Computed values

PBEsol, quasi-harmonic to first order, at constant pressure run on DyTaN₂ [P6₃/mmc, no. 194] finished: heat capacity at constant pressure at 300 K by PBEsol = 77.2 J/(mol K)
PBEsol, quasi-harmonic to first order, at constant pressure run on NaCdSb [F-43m] finished: heat capacity at constant pressure at 300 K by PBEsol = 74.7 J/(mol K)
PBEsol, quasi-harmonic to first order, at constant pressure, with the electrons' part, if any run on MgSnP₂ [I4̄2d, no. 122] finished: heat capacity at constant pressure at 300 K by PBEsol = 89.2 J/(mol K)
PBEsol, quasi-harmonic to first order, at constant pressure, with the electrons' part, if any run on thorium hexaboride (ThB6) [Pm3̄m, no. 221] finished: heat capacity at constant pressure at 300 K by PBEsol = 99.4 J/(mol K)
PBEsol, quasi-harmonic to first order, at constant pressure, with the electrons' part, if any run on Cu4HfS4 [P-43m] finished: heat capacity at constant pressure at 300 K by PBEsol = 210.6 J/(mol K)
PBEsol, quasi-harmonic to first order, at constant pressure, with the electrons' part, if any run on YPdPb [P-62m] finished: heat capacity at constant pressure at 300 K by PBEsol = 75.6 J/(mol K)
PBEsol, quasi-harmonic to first order, at constant pressure run on VAl₃B₄ [R3̄m, no. 166] finished: heat capacity at constant pressure at 300 K by PBEsol = 146.4 J/(mol K)
PBEsol, quasi-harmonic to first order, at constant pressure run on SnGe₄Te₅ [R3m, no. 160] finished: heat capacity at constant pressure at 300 K by PBEsol = 247 J/(mol K)
PBEsol, quasi-harmonic to first order, at constant pressure run on Zr6CoSn2 [P-62m] finished: heat capacity at constant pressure at 300 K by PBEsol = 224.1 J/(mol K)
PBEsol, quasi-harmonic to first order, at constant pressure, with the electrons' part, if any run on Yb2Ag7 [Cmcm] finished: heat capacity at constant pressure at 300 K by PBEsol = 232.2 J/(mol K)
PBEsol, quasi-harmonic to first order, at constant pressure run on CoNiBe₂ [Fm3̄m, no. 225] finished: heat capacity at constant pressure at 300 K by PBEsol = 78.8 J/(mol K)
PBEsol, quasi-harmonic to first order, at constant pressure, with the electrons' part, if any run on Tl₂HgSnTe₄ [I4̄2m, no. 121] finished: heat capacity at constant pressure at 300 K by PBEsol = 204.8 J/(mol K)
PBEsol, quasi-harmonic to first order, at constant pressure, with the electrons' part, if any run on La₄Rh₃ [I4̄3d, no. 220] finished: heat capacity at constant pressure at 300 K by PBEsol = 177.1 J/(mol K)
PBEsol, quasi-harmonic to first order, at constant pressure, with the electrons' part, if any run on Zr₅Pb₃Sb [P6₃/mcm, no. 193] finished: heat capacity at constant pressure at 300 K by PBEsol = 222.3 J/(mol K)
PBEsol, quasi-harmonic to first order, at constant pressure run on CaTaN₂ [R3̄m, no. 166] finished: heat capacity at constant pressure at 300 K by PBEsol = 81.2 J/(mol K)
PBEsol, quasi-harmonic to first order, at constant pressure, with the electrons' part, if any run on Yb2NiAg2Zn4 [Cm] finished: heat capacity at constant pressure at 300 K by PBEsol = 231.3 J/(mol K)
PBEsol, quasi-harmonic to first order, at constant pressure, with the electrons' part, if any run on LuCo₃B₂ [P6/mmm, no. 191] finished: heat capacity at constant pressure at 300 K by PBEsol = 127.2 J/(mol K)
PBEsol, quasi-harmonic to first order, at constant pressure, with the electrons' part, if any run on Li₂BiSe₂Br [R3m, no. 160] finished: heat capacity at constant pressure at 300 K by PBEsol = 142.8 J/(mol K)
PBEsol, quasi-harmonic to first order, at constant pressure run on Ta3Os [Pm-3n] finished: heat capacity at constant pressure at 300 K by PBEsol = 98.0 J/(mol K)
PBEsol, quasi-harmonic to first order, at constant pressure run on Nb₄WSnC₄ [P6̄m2, no. 187] finished: heat capacity at constant pressure at 300 K by PBEsol = 195 J/(mol K)
PBEsol, quasi-harmonic to first order, at constant pressure run on Cs4KF5 [R-3m] finished: heat capacity at constant pressure at 300 K by PBEsol = 260 J/(mol K)
PBEsol, quasi-harmonic to first order, at constant pressure, with the electrons' part, if any run on yttrium monosilicide (YSi) [Pnma, no. 62] finished: heat capacity at constant pressure at 300 K by PBEsol = 46.8 J/(mol K)
PBEsol, quasi-harmonic to first order, at constant pressure run on HoB₂C₂ [P4/mbm, no. 127] finished: heat capacity at constant pressure at 300 K by PBEsol = 72.5 J/(mol K)
PBEsol, quasi-harmonic to first order, at constant pressure run on PmErIn₂ [Fm3̄m, no. 225] finished: heat capacity at constant pressure at 300 K by PBEsol = 101.6 J/(mol K)
PBEsol, quasi-harmonic to first order, at constant pressure run on perovskite YGaO₃ [Pnma, no. 62] finished: heat capacity at constant pressure at 300 K by PBEsol = 100.5 J/(mol K)
PBEsol, quasi-harmonic to first order, at constant pressure run on CaPt₃O₆ [Cmmm, no. 65] finished: heat capacity at constant pressure at 300 K by PBEsol = 188 J/(mol K)
PBEsol, quasi-harmonic to first order, at constant pressure run on rock-salt RbCl [Fm-3m] finished: heat capacity at constant pressure at 300 K by PBEsol = 51.8 J/(mol K); vs observed: heat capacity 51.21 J/(mol K) (rock-salt, 298 K)
PBEsol, quasi-harmonic to first order, at constant pressure, with the electrons' part, if any run on Mg4Ir7As6 [Im-3m] finished: heat capacity at constant pressure at 300 K by PBEsol = 410 J/(mol K)
PBEsol, quasi-harmonic to first order, at constant pressure, with the electrons' part, if any run on scheelite calcium tungstate (CaWO4) finished: heat capacity at constant pressure at 300 K by PBEsol = 115.2 J/(mol K); vs observed: heat capacity 114.1 J/(mol K) (single crystal, 298.15 K, adiabatic calorimetry)
PBEsol, quasi-harmonic to first order, at constant pressure run on K₃Ni₆Ge₂P₄ [Cm, no. 8] finished: heat capacity at constant pressure at 300 K by PBEsol = 350 J/(mol K)
PBEsol, quasi-harmonic to first order, at constant pressure, with the electrons' part, if any run on LaRu6Pd2Ga8 [I4/mmm] finished: heat capacity at constant pressure at 300 K by PBEsol = 418 J/(mol K)
PBEsol, quasi-harmonic to first order, at constant pressure run on AuGa [Pnma, no. 62] finished: heat capacity at constant pressure at 300 K by PBEsol = 50.6 J/(mol K)